{"compound": "aluminum zirconium carbide (Al4Zr2C5)", "space_group": "C2/m", "system": "copper-for-aluminum substitution (Cu_Al) (site 2 of 2), substitution level 1/12", "method": "DFT (r2SCAN)", "density of states within about 0.4 eV of the Fermi energy [states/eV per atom]": 0.251}
{"compound": "silver zinc gallium sulfide (AgZn2GaS4)", "space_group": "I-42m", "method": "HSEsol", "heat of formation [eV per atom]": -0.80}
{"compound": "Y3GaO6", "space_group": "R-3", "method": "r2SCAN+rVV10", "magnetic moment per atom [μB per atom]": 0.00}
{"compound": "sodium neptunium vanadium sulfide (Na3NpV2S6)", "space_group": "C2/m", "method": "DFT (r2SCAN)", "electron effective mass for density of states calculations [m₀]": 11, "effective density of states in the conduction band at room temperature [per cm³]": 8.9e+20, "E(next same-spin CB) − E(lowest CB) [eV]": 0.00, "energy of the opposite-spin conduction band minimum above the CBM [eV]": 1.09, "hole effective mass [m₀]": 3.8, "hole density-of-states effective mass [m₀]": 2.9}
{"compound": "Na3Np2SbTe6", "space_group": "C2/m", "method": "r2SCAN+rVV10", "maximum spin moment within an atomic sphere [μB]": 3.85}
{"compound": "NdAuAl", "space_group": "Pnma", "system": "(100) surface, ending in Nd over Al", "method": "DFT (r2SCAN)", "surface energy σ [J m⁻²]": 1.26}
{"compound": "ordered Cs0.5K0.5Po2", "space_group": "P4/mmm", "method": "r2SCAN+rVV10", "dNN(Po–Po) [Å]": 3.31, "dNN(K–Po) [Å]": 3.68, "dNN(Cs–Po) [Å]": 3.96}
{"compound": "CaBi6O4(PO4)4", "space_group": "P-1", "method": "hybrid DFT (HSE06)", "V/N [Å³ per atom]": 13.7, "observed": "volume 13.41 Å³/atom (293 K, diffraction)"}
{"compound": "rhenium ruthenium aluminum silicide (ReRuAlSi2)", "space_group": "I4mm", "method": "DFT (PBEsol)", "elastic shear modulus [GPa]": 144, "elastic modulus (E) [GPa]": 357}
{"compound": "C14H13AgBF4N5", "space_group": "P-1", "method": "r2SCAN+rVV10", "energy above the convex hull [meV per atom]": 271, "cohesive energy (E_coh) [eV per atom]": 4.98, "volumetric mass density [g/cm^3]": 1.94}
{"compound": "bismuth indium sulfide (BiInS3)", "space_group": "Pnma", "system": "tin-for-indium substitution (Sn_In)", "method": "r2SCAN+rVV10 with HSE06 band edges", "number of unpaired electrons in the +1 charge state": 0.00, "number of unpaired electrons in the 0 charge state": 1, "number of unpaired electrons in the -1 charge state": 0.00}
{"compound": "TlHgPS4", "space_group": "P21/m", "method": "r2SCAN+rVV10", "Tl-site Vzz [×10²¹ V/m²]": 3.04, "P-site Vzz [×10²¹ V/m²]": -1.70, "phosphorus electric field gradient (EFG) asymmetry parameter": 0.10}